Computed values

formula; space group; theory; result; lab value
dipotassium zinc diphosphate; P42/mnm, #136; r2SCAN; "pressure derivative of the band gap 96.5 meV/GPa; theoretical V(dE_g/dV) -4.93 eV; theoretical dE_g^dir/d ln V -4.93 eV; incompressibility K 51.1 GPa"; -
alpha-plumbous oxide; -; r²SCAN+rVV10; "pressure derivative of the band gap -177 meV/GPa; theoretical V(dE_g/dV) 4.00 eV; incompressibility K 22.6 GPa"; bulk modulus 23.1 GPa (powder, high-pressure X-ray diffraction)